[r2SCAN] In1 O4 Sb1 [Cmmm]: electron density of states mass = 0.23 m_e, effective density of conduction states at 300 K = 2.7e+18 per cm³, distance to the next conduction band = 3.92 eV, hole mass = 1.7 m_e, hole density of states mass = 1.7 m_e, effective density of valence states at 300 K = 5.4e+19 per cm³
[DD-RSH-CAM] α-AgSbS2 [C2/c], interstitial S (remark: further charges may be stable): transition level above valence band (+2/0) = 0.38 eV, transition level below conduction band (+2/0) = 1.94 eV, transition level above valence band (0/-2) = 1.76 eV, transition level below conduction band (0/-2) = 0.56 eV
[r2SCAN] Bi2 Hf1 Mg1 O6 [R3], at 300 K: frequency below which heat is carried (50%) = 37 cm-1, frequency below which heat is carried (90%) = 99 cm-1
[r2SCAN] FeIr2Pt [P2/m]: states at Fermi level with spin-orbit coupling = 0.75 per eV per atom, cohesive energy with spin-orbit coupling = 5.76 eV/atom
[PBEsol] Ba2 Bi3 [Immm], -2% biaxial strain in the (001) plane: volume = 36.4 Å³ per atom [experiment: unstrained Ba2 Bi3 (Immm): volume = 38.43 Å³/atom (293 K, diffraction)]
[HSE06] kagome-staircase Ni3V2O8: calculated band gap = 4.04 eV [experiment: band gap = 2.35 eV (Kagome staircase, commensurate antiferromagnetic state, single crystal, 1.6 K, optical absorption)]
[OFR2] Hf4AgGaN2 [P-6m2] (remark: doubtful: it includes the strain energy of another functional's geometry): formation energy = -1.13 eV per atom
[r2SCAN with HSE06 band edges] As1 B2 P1 [P-4m2], oxygen incorporated on the phosphorus sublattice: transition level above valence band (+1/0) = 0.53 eV, transition level below conduction band (+1/0) = 1.28 eV
[PBEsol] Nb4 Ru5 Ta1 [P2/m], +1.6% uniaxial strain along [001]: density of states within about 0.2 eV of the Fermi level = 0.660 states/eV per atom, uniaxial stress, positive in tension = 3.909 GPa
[r2SCAN] zinc-blende ZnS, vacancy-chlorine pair (V_S–Cl_S): transition level above valence band (+3/+1) = 0.64 eV
[r2SCAN+U] Ni3TeO6 [R3]: rms displacement at 298 K (Ni, c) = 0.067 Å, rms displacement at 298 K (Ni, perpendicular to c) = 0.063 Å, rms displacement at 298 K (Te, c) = 0.051 Å, rms displacement at 298 K (Te, perpendicular to c) = 0.050 Å, rms displacement at 298 K (O, c) = 0.072 Å, rms displacement at 298 K (O, perpendicular to c) = 0.068 Å
[r2SCAN] La2Pd3InAl4 [P-4m2]: reflectance (450 nm) = 50 %, reflectance (550 nm) = 56 %, reflectance (633 nm) = 53 %, reflectance (650 nm) = 53 %
[r2SCAN+rVV10] As3 Cd4 K1(10-14) slab [R-3m], top layer Cd, then Cd and As: surface energy = 0.46 J/m²
[r2SCAN] C3 S3 Ti2 V4 [C2/c]: formation energy = -1.05 eV per atom
[r2SCAN] Fe1 Ge1 O1 S1 [Pca2_1], at 300 K: lattice thermal conductivity = 2.2 W/(m K), isotopically pure lattice thermal conductivity = 2.2 W/(m K), lattice thermal conductivity in 100 nm grains = 1.7 W/(m K), lattice thermal diffusivity = 1.0 mm²/s, isochoric heat capacity = 2.11 MJ/(m³ K), heat capacity weighted anharmonic linewidth percent of frequency = 3.5
[r2SCAN] Ni1 Pd2 Sb4 [C2/m]: states at Fermi level with spin-orbit coupling = 0.41 per eV per atom